Calculations on Fe3CoB4 [Pm] with r2SCAN meta-GGA yield a cell volume per atom of 8 Å3/atom.
With r2SCAN+rVV10, we obtain for Tl2SeOF4 [Cmcm] a cell volume per atom of 17 Å3/atom.
Calculations on Er(IO3)3 [P21/c] with r2SCAN meta-GGA yield a cell volume per atom of 15 Å3/atom.
With AM05, we obtain for ordered Sc0.5Al0.5N [Pmmn] (+1.5% strain applied along the [100] axis) a cell volume per atom of 10 Å3/atom.
With r2SCAN meta-GGA, we obtain for CsRbHOCl [Cm] a cell volume per atom of 27 Å3/atom.
With r2SCAN meta-GGA, we obtain for Sc5HfC4 [C2/m] a cell volume per atom of 16 Å3/atom.
With SevenNet-l3i5 (machine-learned potential), we obtain for KCuCl2 [R-3m] a cell volume per atom of 39 Å3/atom.
Calculations on Mg3La3Pt2Pd [P-62m] (biaxially strained by +0.5% in the (0001) plane) with r2SCAN meta-GGA yield a cell volume per atom of 24 Å3/atom.
With r2SCAN+rVV10, we obtain for CuInTeS [R3m] a cell volume per atom of 26 Å3/atom.
With r2SCAN+D3(BJ), we obtain for H2HgF4 [C2/m] a cell volume per atom of 11 Å3/atom.
Calculations on α′-Ag3In (-1% strain applied along the [111] axis) with HISS (remark: doubtful: the k-mesh, or the interpolation on it, may be too coarse) yield a cell volume per atom of 18 Å3/atom. As measured, unstrained Ag3In (Pm-3m) has a volume of 17.79 Å³/atom (diffraction).
Calculations on HfCoGe [P-62m] with r2SCAN meta-GGA yield a cell volume per atom of 15 Å3/atom.
With DFT (PBEsol), we obtain for TiSi2O6 [C2] a cell volume per atom of 15 Å3/atom.
With r2SCAN+rVV10, we obtain for RbTlGeS3 [C2/m] a cell volume per atom of 28 Å3/atom.
Calculations on Hf3Co2Cu2 [I4/mmm] (at 3 GPa) with DFT (PBEsol) yield a cell volume per atom of 15 Å3/atom.
Calculations on ScNi2Zn [P4/mmm] with DFT (PBEsol) yield a cell volume per atom of 13 Å3/atom.